1. BeMgAg4Si2Se8 (space group P-4, no. 81): DFT-r2SCAN volume 23.7 Å³ per atom
2. SnGe4Se5 (space group Immm, no. 71), -1% uniaxial deformation along [001]: DFT-PBEsol volume 22.4 Å³ per atom
3. AuCu2La4Ge (space group Pmm2, no. 25): DFT-r2SCAN volume 26.4 Å³ per atom
4. DySmNBrCl2 (space group C2/m, no. 12): r2SCAN+rVV10 volume 23.5 Å³ per atom
5. Sr2WO5 (space group C2/c): DFT-r2SCAN volume 14.7 Å³ per atom
6. NiAs-type IrSn (space group P63/mmc): DFT-r2SCAN volume 19.4 Å³ per atom [lab value: volume = 19.05 Å³/atom (diffraction)]
7. zirconium tritelluride (space group P21/m, no. 11): DFT (LDA) volume 28.1 Å³ per atom [lab value: volume = 28.95 Å³/atom (293 K, diffraction)]
8. CuTaLaSi (space group C2/m, no. 12): DFT-r2SCAN volume 20.6 Å³ per atom
9. potassium hexafluoroaluminate (space group I4/m, no. 87): DFT-PBEsol volume 15.4 Å³ per atom
10. BaSrAgBi (space group F-43m): HISS volume 35.3 Å³ per atom
11. α-zinc diphosphide (space group P43212, no. 96), -1.5% uniaxial deformation along [001]: DFT-PBEsol volume 19.2 Å³ per atom [lab value: unstrained ZnP2 (P41212): volume = 19.99 Å³/atom (diffraction)]
12. Mo2SmNaO8 (space group I-4, no. 82): DFT-HSE06 volume 13.2 Å³ per atom
13. SnSiO4 (space group Cmmm, no. 65): rMS-RPBEl volume 10.1 Å³ per atom
14. LaAgSi (space group I41md): DFT-r2SCAN volume 23.8 Å³ per atom
15. In2AsN (space group P4/mmm, no. 123): r2SCAN+SOC volume 18.1 Å³ per atom
16. Hf3InN (space group Pm-3m): r2SCAN+rVV10 volume 17.5 Å³ per atom